anisotropic Eliashberg theory in PBEsol predicts that YZrCo₄ in F4̄3m, #216 has a superconducting temperature by anisotropic Eliashberg theory of 0.0 K.
PBEsol gives MgAg₂GeTe₄ in I4̄2m, #121 a lowest optical phonon at the zone centre (negative if imaginary) of 27.39 cm⁻¹.
r2SCAN predicts that MgTe in P3m1, #156 has a volume of 33.8 Å³ per atom. In experiments on MgTe (P63mc), the volume is 32.42 Å³/atom (diffraction).
MS2 predicts that Ta3N5 in Cmcm has a calculated least direct gap of 1.64 eV.
r2SCAN+rVV10 with HSE06 band edges predicts that P4/mbm Ta3B2(100) on I4/mmm La2O2Te(101) (remark: this method failed a lab check: a barrier's change between two metals on one substrate) has an electron barrier of 1.19 eV and a hole barrier of 1.42 eV.
HSE12s predicts that PdNi₃Se₆ in R3, #146 has a density of states within about 0.4 eV of the Fermi level of 0.434 states/eV per atom.
PBEsol+D3(BJ) predicts that the KBH₄ (0 0 1) surface in P4₂/nmc, #137 (film thickness 13.0 Å) has a surface ionization energy of 6.59 eV.
r2SCAN predicts that Sc₂Ti₂N₃ in C2/m, #12 has an interband ε2 (3 eV) of 7.9 and an interband ε2 (5 eV) of 5.8.
PBEsol+DMFT predicts that ZrPdSn in F4̄3m, #216 has a calculated band gap of 0.39 eV.
r2SCAN+U shifted to the HSE06 gap gives Cu₃Co₃Te₂O₁₆ in P1, #1 a calculated onset above band gap of 0.08 eV, an onset of direct absorption at 10 per μm of 1.67 eV, a direct absorption at 589 nm of 32 per μm and an efficiency of an ideal solar cell 0.5 μm thick by direct absorption of 29.5 %.
r2SCAN predicts that Li₂LaNpO₂Se₂ in P4mm, #99 has a cohesive energy of 5.33 eV/atom, a density of 6.51 g/cm³ and a formation energy with spin-orbit coupling of -2.530 eV/atom.
r2SCAN+rVV10 shifted to the HSE06 gap predicts that K3BiPu2Se6 in C2/m has a refractive index at 589 nm (perpendicular to the ab plane) of 2.27, a refractive index at 589 nm (at 29° from b) of 2.48 and a refractive index at 589 nm (at 29° from a) of 2.52.
r2SCAN predicts that brunogeierite (Fe₂GeO₄) has a spin moment of Fe of 3.48 μB. In experiments on Fe2GeO4 (Fd-3m), the ordered moment is 3 μB (for Fe, give or take 0.1, in a non-coplanar order with six propagation vectors, by neutron diffraction, on a single crystal).
r2SCAN predicts that KSrHfNbO₆ in F4̄3m, #216 has a volume of 13.4 Å³ per atom.
r2SCAN+U gives orthorhombic Ni₃(AsO₄)₂ (at 600 kelvin) a lattice thermal conductivity within one 100 nm grain (a) of 5.1 W/(m K), a lattice thermal conductivity within one 100 nm grain (b) of 4.2 W/(m K) and a lattice thermal conductivity within one 100 nm grain (c) of 5.3 W/(m K).
QSGW predicts that Ag₂InBS₄ in I4̄, #82 has a calculated smallest direct gap of 2.889 eV.